First-principles data

With DFT-r2SCAN, we obtain for GaRu5Hf4 [P4/mmm] a 5d orbital population per Hf atom (occupied states) of 2.8, a mean energy of the filled hafnium 5d states measured from the Fermi level of -2.86 eV, a 4d orbital population per Ru atom (occupied states) of 7.4, a mean energy of the filled ruthenium 4d states measured from the Fermi level of -2.52 eV, a 4s orbital population per Ga atom (occupied states) of 1.0 and a mean energy of the filled gallium 4s states measured from the Fermi level of -7.28 eV.
When SnTe (Fm-3m) is measured, the longitudinal speed of sound is 3250 m/s, or 3.25 km/s (ultrasonic pulse echo), the transverse speed of sound is 1750 m/s, or 1.75 km/s (ultrasonic pulse echo), the mean speed of sound is 2.066 km/s (polycrystal, 295 K, ultrasonic pulse-echo) and the Debye temperature is 132 K (cubic). Calculations on rock-salt SnTe [Fm-3m] with r2SCAN+rVV10 yield a Pugh's ratio B/G of 1.47, a v_l of 3.72 km/s, a shear-wave speed c_s of 2.22 km/s, a Debye-averaged speed of sound of 2.45 km/s, a Debye characteristic temperature of 231 K and a minimum lattice contribution to the thermal conductivity of 0.45 W/m·K.
With r2SCAN+rVV10, we obtain for PaTl2Br4Cl2 [C2/m] a calculated bandgap of 1.16 eV.
Calculations on In3ScS6 [R3] with Boltzmann equation in r2SCAN yield an off-diagonal share of the lattice thermal conductivity at 300 K from r2SCAN Boltzmann transport of 8.82 %, a lattice thermal conductivity anisotropy κ_max/κ_min at 300 K (r2SCAN) of 1.19, a lattice thermal conductivity along the least conductive direction at 300 K (r2SCAN) of 2.60 W/m·K, a mean relative phonon linewidth at 300 K (r2SCAN) of 3.0 % and an orientation-averaged phonon thermal conductivity at 300 K from r²SCAN Boltzmann transport calculations of 2.77 W/m·K.